First-principles data

Crystal; Symmetry; Case; Theory; Remark; Result; expt.
CdHg3Se4; #160; -; Stillinger-Weber (force field); -; "single-crystal elastic constant C44 19.29 GPa; ν (Hill average) 0.319; polycrystalline longitudinal elastic wave velocity vl 3.255 km/s; polycrystalline shear wave velocity 1.680 km/s; ΘD (elastic) 184.3 K"; -
Hg2Ge2AsP3; #5; -; HSE06 with spin–orbit coupling; -; "undoped electrical conductivity over relaxation time along the best-conducting direction at room temperature 6.8e-05 ×10¹⁸ per Ω m s; undoped electrical conductivity over relaxation time along the best-conducting direction at 600 K 0.023 ×10¹⁸ per Ω m s; undoped electrical conductivity over relaxation time along the best-conducting direction at 900 K 0.21 ×10¹⁸ per Ω m s; intrinsic conductivity per relaxation time σ/τ at room temperature along the second most conductive axis 4.3e-05 ×10¹⁸ per Ω m s; intrinsic conductivity per relaxation time σ/τ at 600 K along the second most conductive axis 0.017 ×10¹⁸ per Ω m s; intrinsic conductivity per relaxation time σ/τ at 900 K along the second most conductive axis 0.17 ×10¹⁸ per Ω m s"; -
tetragonal molybdenum nickel boride; -; -; DFT-r2SCAN; -; "real permittivity ε′ at 633 nm -0.42; ε2 at 633 nm 26"; -
SrCr(AsO4)2; #12; -; DFT-HSE06; -; magnitude of the largest Cr magnetic moment within atomic spheres 1.71 Bohr magnetons; -
K3Cu2Br6; #139; -; DFT-r2SCAN; -; net magnetic moment μ 0.03 μ_B/atom; -
Sc3WRu4; #166; -; DFT-r2SCAN; -; "number of electrons in occupied 3d states per Sc atom 1.8; DOS-weighted average of E − EF over occupied Sc 3d states -2.16 eV; number of electrons in occupied 5d states per W atom 4.7; DOS-weighted average of E − EF over occupied W 5d states -3.25 eV; number of electrons in occupied 4d states per Ru atom 7.4; DOS-weighted average of E − EF over occupied Ru 4d states -2.34 eV"; -
Pb3Se4; #5; -; r2SCAN+rVV10; -; computed smallest direct gap 0.56 eV; -
Cu3SbSe4; I-42m; neutral Cu vacancy, site 2a at 0 0 0, Cu-rich; DFT-r2SCAN; -; "formation energy before relaxation 0.57 eV; variation of the total magnetic moment 0.0 Bohr magnetons"; -
Ag3PO4; P-3m1; +1% uniaxial strain along [11-20]; DFT-PBEsol; -; volume 13.5 A^3/atom; unstrained Ag3PO4 (P-43n): volume 13.68 Å³/atom (diffraction)
hexagonal antiperovskite Ba3SbN; -; -; r2SCAN's bands fitted to HSE06's (with spin-orbit coupling); -; band-gap energy of the bands employed, from HSE06 with spin-orbit coupling (SOC) 1.30 eV; -
inverse spinel magnesium gallate; #74; calculated at 300 K; DFT-r2SCAN; -; "median mean free path of heat-carrying phonons 200 nm; median heat-carrier speed 4.4 km/s; median heat-carrier lifetime 39 ps"; -
CsBaVS4; Pnma; -; r2SCAN+rVV10; -; "E_hull 0.0 meV/atom; energy of cohesion 4.56 eV/atom; crystal density 3.69 g cm⁻³"; -
K3NaU2S6; #12; -; r2SCAN+rVV10; -; current spin polarization 100 %; -
LiCoGa5; #127; -; DFT-r2SCAN; -; "G 50 GPa; Young's modulus E 126 GPa"; -
Ca2Ir2Al; #71; -; DFT-r2SCAN; -; "closest Ir–Al contact distance 2.52 Å; closest Ca–Ir contact distance 3.00 Å"; -
La8Bi5As; I-4; -; r2SCAN+rVV10; -; "number of electrons in occupied 5d states per La atom 2.1; DOS-weighted average of E − EF over occupied La 5d states -2.05 eV; number of electrons in occupied 4f states per La atom 0.1; DOS-weighted average of E − EF over occupied La 4f states -1.66 eV; number of electrons in occupied 6s states per Bi atom 1.6; DOS-weighted average of E − EF over occupied Bi 6s states -10.92 eV"; -
silica; #4; [100], [010] shear strain component = +1.5%; DFT-r2SCAN; -; computed band-gap energy 6.32 eV; unstrained SiO2 (quartz, P3121): band gap 9.0 eV (approximate)
thallium tetrathiophosphate; #62; (001) face, outermost layer S, subsurface 2 Tl, from the bulk band edges; DFT-HSE06; -; surface ionisation energy 5.25 eV; -
Sr2TiO3F2; #129; -; DFT-r2SCAN; -; bulk modulus 100 GPa; -
Mg2Co3O8; #186; -; r2SCAN+U; -; "Mg RMS displacement per axis at 0 K 0.049 Å; Co RMS displacement per axis at 0 K 0.033 Å; O RMS displacement per axis at 0 K 0.050 Å"; -
Ca2In2S5; #164; +1.6% biaxial (0001) strain at constant perpendicular cell length; rVV10; without LO-TO splitting; highest phonon wavenumber at q = 0 (without LO–TO splitting) 381 cm-1; -
CsK2OsO4; #119; Co_{Os} defect, substitution level 1/4; DFT-r2SCAN; -; "cell parameter a 6.299 Å; cell length c 8.288 Å; ⟨dNN⟩ (dopant site, 4-fold coordination) 1.792 Å; per-atom volume change ΔV/V0 3.470 %"; -
BiMgF5; #14; -; DFT-r2SCAN; -; "E_hull 69 meV/atom; energy of cohesion 4.27 eV/atom; crystal density 5.56 g cm⁻³; DFT+SOC formation energy -2.984 eV/atom"; -
hafnium disulfide; #166; -; r2SCAN+rVV10; -; "largest phonon frequency in the Brillouin zone 340 cm-1; centroid of the phonon DOS 213 cm-1; Debye temperature from the mean phonon frequency 409 K; largest frequency gap in the phonon band structure 0 cm-1; zero-point energy correction 39.6 meV/atom; specific isochoric heat capacity cv at T = 298 K 0.278 kJ/(kg K)"; -
carbon ditelluride; #136; -; HSE06+D3(BJ); -; computed Eg (direct) 2.094 eV; -
IrPdPt; #129; -; r2SCAN+rVV10; -; "crystal density 18.69 g cm⁻³; energy above the convex hull of competing phases 16 meV/atom; energy of cohesion 6.07 eV/atom; DOS(EF) 1.06 per eV per atom"; -
C13H7CdNO5; #2; -; r2SCAN+rVV10; -; "G 10.4 GPa; Young's modulus E 27.5 GPa; Poisson ratio 0.32; crystal density 2.28 g cm⁻³; bulk modulus 13.6 GPa; universal anisotropy index A^U 9.5"; -
LiBeP; #129; -; AFQMC on cohesion (with the RPA's size correction); -; "E_coh (AFQMC) 3.58 eV/atom; correlation share of E_coh 37 %"; -
trinickel diarsenide; #72; -; DFT-r2SCAN; -; "nickel 3d density of states at the Fermi energy per eV per nickel atom 0.46; arsenic 4s density of states at the Fermi energy per eV per arsenic atom 0.043; arsenic 4p density of states at the Fermi energy per eV per arsenic atom 0.32"; -
C14H6AgN7O3; #8; -; DFT-HSE06; -; "computed smallest direct gap 3.05 eV; computed band gap with SOC 2.80 eV"; -
K2CuP2O7; #113; -; DFT-HSE06; -; magnitude of the largest Cu magnetic moment within atomic spheres 0.77 Bohr magnetons; -
Ag2MgSiO4; I-4; at 6 GPa; optB88-vdW; doubtful; mh* (harmonic average over directions) 2.424 mₑ; -